Simulation summary

## titanium gallium nitride (Ti$_{2}$GaN) (R-3m, #166)
PBEsol results
ΔH$_{f}$: -1.30 eV atom⁻¹

## Tl$_{2}$NpGeS$_{4}$ (P2/m, #10)
r²SCAN+rVV10 results
ΔH$_{f}$: -0.92 eV atom⁻¹

## MoO(PO$_{4}$) (Cc, #9)
r²SCAN+U results
ΔH$_{f}$: -2.25 eV atom⁻¹

## Fr$_{2}$KScBr$_{2}$Cl$_{4}$ (I4/mmm, #139)
PBEsol results
ΔH$_{f}$: -2.06 eV atom⁻¹

## Li2Sr3Mg2Bi4 (P-3m1)
r²SCAN+rVV10 results
ΔH$_{f}$: -0.89 eV atom⁻¹

## α-MgH$_{2}$ (P4$_{2}$/mnm, #136)
LAK results
ΔH$_{f}$: -0.28 eV atom⁻¹
observed: formation enthalpy -75.31 kJ/mol, or -0.2602 eV/atom

## AgPbOBr (P4/nmm, #129)
mBEEF results
remark: doubtful: it includes the strain energy of another functional's geometry
ΔH$_{f}$: -0.80 eV atom⁻¹

## cesium strontium tin selenide (Cs$_{2}$SrSn$_{2}$Se$_{4}$) (C2/m, #12)
r²SCAN+rVV10 results
ΔH$_{f}$: -1.27 eV atom⁻¹

## barium bismuth vanadium oxide (Ba$_{2}$BiVO$_{6}$) (Cmc2$_{1}$, #36)
r2SCAN results
ΔH$_{f}$: -2.64 eV atom⁻¹

## Sr6InAl (I4/mmm)
TM results
remark: doubtful: it includes the strain energy of another functional's geometry
ΔH$_{f}$: -0.11 eV atom⁻¹

## Zr-V-Bi compound ZrVBi (I4/mmm, #139)
AM05 results
remark: doubtful: it includes the strain energy of another functional's geometry
ΔH$_{f}$: -0.11 eV atom⁻¹

## Y6IrIn2 (Amm2)
r2SCAN results
ΔH$_{f}$: -0.58 eV atom⁻¹

## CsRbCa2P2 (P4mm)
r2SCAN results
ΔH$_{f}$: -0.97 eV atom⁻¹

## Ti$_{11}$B$_{18}$C$_{2}$ (Immm, #71)
r2SCAN results
ΔH$_{f}$: -1.03 eV atom⁻¹

## CuMnO2 (C2/m)
r²SCAN+D4 results
ΔH$_{f}$: -1.56 eV atom⁻¹

## lithium magnesium chloride (Li$_{2}$MgCl$_{4}$) (Cmmm, #65)
PBEsol+D3(BJ) results
remark: doubtful: it includes the strain energy of another functional's geometry
ΔH$_{f}$: -2.00 eV atom⁻¹

## rock-salt YP (Fm-3m)
r2SCAN results
ΔH$_{f}$: -1.87 eV atom⁻¹
observed: formation enthalpy -73.7 kcal/mol, or -1.6 eV/atom (NaCl type)

## Ti5AlPb2 (I4/mcm)
r²SCAN+SOC results
remark: doubtful: it includes the strain energy of another functional's geometry
ΔH$_{f}$: -0.25 eV atom⁻¹

## lithium tin arsenide (LiSnAs) (R-3m, #166)
HSE06 results
remark: doubtful: it includes the strain energy of another functional's geometry
ΔH$_{f}$: -0.41 eV atom⁻¹

## NF$_{3}$ (P6$_{3}$, #173)
r²SCAN+rVV10 results
ΔH$_{f}$: -0.57 eV atom⁻¹

## ordered PtSe$_{0.25}$S$_{1.25}$Te$_{0.5}$ (P1, #1)
rVV10 results
ΔH$_{f}$: -0.39 eV atom⁻¹

## La-Ag compound La$_{3}$Ag$_{2}$ (P4/mmm, #123)
r2SCAN results
ΔH$_{f}$: -0.21 eV atom⁻¹

## Y-Rh-Al compound Y$_{6}$Rh$_{2}$Al (Immm, #71)
r2SCAN results
ΔH$_{f}$: -0.57 eV atom⁻¹

## KSbSe$_{2}$ (P-1, #2)
BEEF-vdW results
ΔH$_{f}$: -0.74 eV atom⁻¹

## TbFeAl4 (Cmcm), no spin
r2SCAN results
ΔH$_{f}$: -0.31 eV atom⁻¹

## molybdenum boride (MoB) (I4$_{1}$/amd, #141)
r2SCAN results
ΔH$_{f}$: -0.53 eV atom⁻¹
observed: formation enthalpy -104 kJ/mol (at 298 K)

## ordered LaLuS$_{2}$Te$_{0.5}$Se$_{0.5}$ (C2, #5)
HSE06 results
ΔH$_{f}$: -2.17 eV atom⁻¹

## hafnium titanium niobium germanide (HfTiNbGe) (P4mm, #99)
LDA results
ΔH$_{f}$: -0.41 eV atom⁻¹

## Zr6Ta2Ir5Ag3Sn6Ge2 (I-43m)
HSEsol results
ΔH$_{f}$: -0.70 eV atom⁻¹

## yttrium antimonide (Y$_{2}$Sb) (P4/nmm, #129)
r²SCAN+SOC results
ΔH$_{f}$: -0.99 eV atom⁻¹

## francium niobium vanadium oxide (FrNbV$_{2}$O$_{8}$) (P-3m1, #164)
r²SCAN+U results
ΔH$_{f}$: -2.59 eV atom⁻¹

## potassium hafnium tungsten oxide (K$_{2}$HfWO$_{6}$) (Fm-3m, #225)
LAK results
ΔH$_{f}$: -2.89 eV atom⁻¹